Q: What magnetic order has been measured for LaFe4P12 (Im-3)?
A: none.

Task: give the experimental result for FeB (Pnma, by magnetometry, on a polycrystal).
Answer: magnetic order ferromagnetic